First-principles data

## Sr2MgGa4Sn3 [P-4m2, #115]
r²SCAN results
minimum Ga–Sn interatomic distance: 2.68 Å
minimum Mg–Ga interatomic distance: 2.80 Å
minimum Sr–Ga interatomic distance: 3.60 Å

## TaCo2Al3 [P4/mmm, #123]
LDA results
volume per atom: 12.6 Å³/atom

## K2Ti4O9 [C2/m], +2.4% uniaxial strain along [010]
DD-RSH-CAM results
theoretical band gap: 6.54 eV
observed: unstrained K2Ti4O9 (C2/m): band gap = 3.54 eV (optical absorption edge)

## CsPtO3 [P63/mmc, #194]
r²SCAN results
5p-projected electron count per Cs site in the occupied bands: 6.0
occupied Cs 5p band center relative to the valence band maximum: -6.95 eV
5d-projected electron count per Pt site in the occupied bands: 7.4
occupied Pt 5d band center relative to the valence band maximum: -4.30 eV
2p-projected electron count per O site in the occupied bands: 4.8
occupied O 2p band center relative to the valence band maximum: -3.00 eV

## MgTe0.0625S0.9375/Zn0.8125Mg0.1875S0.6875Te0.3125 interface, pseudomorphic on GaAs(001)
HSE06+SOC results
CBM of Zn0.8125Mg0.1875S0.6875Te0.3125 relative to MgTe0.0625S0.9375: -0.427 eV
VBM of MgTe0.0625S0.9375 relative to Zn0.8125Mg0.1875S0.6875Te0.3125: -1.070 eV
theoretical bandgap of MgTe0.0625S0.9375: 3.631 eV
theoretical bandgap of Zn0.8125Mg0.1875S0.6875Te0.3125: 2.134 eV

## Ag2HfF6 [P-62m, #189]
r²SCAN results
average on-site force constant of Ag: 57 N/m
average on-site force constant of Hf: 408 N/m
average on-site force constant of F: 121 N/m

## LaZn11Al [C2/m, #12]
r²SCAN results
plasma energy ħω_p: 5.51 eV
RMS Fermi velocity: 9.01 ×10⁵ m/s
ρ_0 × λ: 15.6 ×10⁻¹⁶ Ω m²
plasma frequency along the direction where it is lowest: 4.91 eV
largest principal plasma frequency: 6.52 eV
resistivity × MFP along the best axis: 11.7 ×10⁻¹⁶ Ω m²

## Sn3SbSe6 [P21/m, #11]
r2SCAN+rVV10 results
incompressibility: 32 GPa

## YGaF6 [Fm-3m], (100) surface, ending in F over YGaF4, from the bulk band edges
HSE06 results
surface IP: 11.82 eV

## Ac3AgHg2 [Cmmm, #65]
r²SCAN results
formation energy per atom: -0.47 eV/atom

## chalcopyrite BeSnAs2
PBEsol, with HSE06's band energies results
relative contribution of acoustic phonons to the resistivity for conduction electrons, to the nearest 5 per cent: 0.00 %
τ_m (electrons): 63 fs
electron mobility μ_e along the most favorable axis, from full electron–phonon matrix elements: 460 cm²/(V s)
magnitude of the Seebeck coefficient at an electron concentration of 10¹⁸ cm⁻³ in that model: 390 μV/K
DOS effective mass m*_d of electrons with HSE06 band energies: 0.68 mₑ
μ_n in the basal plane of a hexagonal, trigonal or tetragonal structure: 460 cm²/(V s)

## Cu2MnGaS4 [I-42m]
r²SCAN results
ω_max: 351 cm^-1
average phonon frequency ⟨ω⟩: 209 cm^-1
Debye temperature from the mean phonon frequency: 402 K
largest gap in the phonon spectrum: 63 cm^-1
vibrational zero-point energy: 38.9 meV/atom
specific isochoric heat capacity c_v at T = 298 K: 0.475 kJ/(kg K)

## HfNiP [Pnma, #62]
r²SCAN results
density of states at the Fermi level: 0.44 per eV per atom

## NaLiRaSnSe4 [I-4, #82], -2.4% biaxial strain in the (001) plane
rSCAN results
volume per atom: 28.9 Å³/atom

## ScZrNi [Pnma, #62]
r²SCAN results
avg. Bader vol. (Sc): 12.6 Å^3
avg. Bader vol. (Zr): 17.5 Å^3
avg. Bader vol. (Ni): 26.4 Å^3

## ordered Ge0.25Si0.75 [P-4m2, #115], at 300 K
r²SCAN results
lattice thermal conductivity κ_L: 85 W/(m K)
κ_lat without phonon-isotope scattering: 95 W/(m K)
κ_lat (grain size 100 nm): 22 W/(m K)
phonon thermal diffusivity: 51 mm²/s
C_V/V: 1.65 MJ/(m³ K)
heat-capacity-weighted anharmonic linewidth (% of frequency): 0.34
observed: Ge0.25Si0.75 (alloy, amorphous): thermal conductivity = 0.76 W/(m K) (film, differential 3-omega)

## HfAgAuIn [F-43m]
r²SCAN results
imaginary part of the interband dielectric function at 0.5 eV: 6.7
imaginary part of the interband dielectric function at 0.75 eV: 14
imaginary part of the interband dielectric function at 1 eV: 14
imaginary part of the interband dielectric function at 1.25 eV: 18
imaginary part of the interband dielectric function at 1.5 eV: 22
imaginary part of the interband dielectric function at 2 eV: 22

## 1T-SnSe2 [P-3m1, #164]
r2SCAN+rVV10 shifted to the HSE06 gap results
theoretical onset energy in excess of the band gap E_g: 0.56 eV
energy at which direct absorption first reaches 10 per micrometre: 2.14 eV
absorption coefficient at 589 nm from direct transitions: 8.5 per μm
ideal solar cell efficiency for a 0.5 μm thick absorber with direct absorption only: 16.2 %

## ZnZrN2 [Pna21, #33], temperature: 300, grain: 20
r²SCAN results
lattice contribution to the c-axis thermal conductivity at room temperature from Boltzmann transport theory at the r2SCAN level: 16.37 W/(m K)

## GeV4S8 [F-43m]
r²SCAN results
average phonon frequency ⟨ω⟩: 249 cm^-1
Debye temperature from the mean phonon frequency: 478 K
largest gap in the phonon spectrum: 18 cm^-1
vibrational zero-point energy: 46.4 meV/atom
specific isochoric heat capacity c_v at T = 298 K: 0.533 kJ/(kg K)

## ZnCN2 [I-42d, #122], V_N center, in equilibrium with the phases into which the crystal would decompose
r2SCAN with HSE06 band edges results
formation energy at the VBM for charge state +1: -0.34 eV
formation energy at the VBM for charge state 0: 2.82 eV
formation energy at the VBM for charge state -1: 6.12 eV
formation energy at the VBM for charge state -2: 10.87 eV

## MgHgSi2P4 [I-4, #82]
r2SCAN+rVV10 results
theoretical band gap: 1.76 eV

## Nb3SeI3Cl4 [P3m1, #156]
rev-vdW-DF2 results
volume per atom: 26.5 Å³/atom

## Ba2PdF6 [Cmce], Pd 3d core level, reference: palladium, in space group 225
r²SCAN results
initial-state contribution to the core-level shift: -0.59 eV

## Mg6RhIn [R-3m]
r²SCAN results
4d-projected electron count per Rh site in the occupied bands: 9.0
occupied Rh 4d band centre relative to E_F: -1.99 eV
5s-projected electron count per In site in the occupied bands: 1.7
occupied In 5s band centre relative to E_F: -5.89 eV
5p-projected electron count per In site in the occupied bands: 3.9
occupied In 5p band centre relative to E_F: -2.64 eV

## TiCu2Al [P63/mmc, #194]
PBEsol+DMFT results
largest local d moment surviving at long times in the paramagnet: 0.159 Bohr magnetons
largest equal-time local magnetic moment of any d shell: 1.669 Bohr magnetons
quasiparticle mass enhancement 1/Z: 1.154

## VHfNbC3 [P3m1], (11-20) surface, 6.2 Å film
MACE-MPA-0 (machine-learned potential) results
surface formation energy: 2.50 J m⁻²

## Ag2S [P4/nmm]
HSE06 results
theoretical minimum direct band gap: 2.02 eV
theoretical band gap including spin-orbit coupling: 0.78 eV
observed: Ag2S (P21/c): band gap = 0.92 eV (powder, diffuse reflectance spectroscopy); Ag2S (α): band gap = 1.0 eV (approximate)

## Pd2RhTe6 [C2/m]
r2SCAN+rVV10 results
minimum Rh–Te interatomic distance: 2.64 Å
minimum Pd–Te interatomic distance: 2.67 Å

## Sr2CaCl6 [P42/mnm, #136]
r2SCAN+rVV10 results
average electron effective mass: 0.49 mₑ

## LaFe2Ge2 [I4/mmm]
r²SCAN results
total magnetic moment per atom: 1.09 μ_B/atom

## Sc8CTe3S3 [R-3m, #166]
r²SCAN results
plasma energy ħω_p: 2.37 eV
RMS Fermi velocity: 3.29 ×10⁵ m/s
ρ_0 × λ: 30.6 ×10⁻¹⁶ Ω m²
plasma frequency along the direction where it is lowest: 1.44 eV
largest principal plasma frequency: 2.71 eV
resistivity × MFP along the best axis: 23.7 ×10⁻¹⁶ Ω m²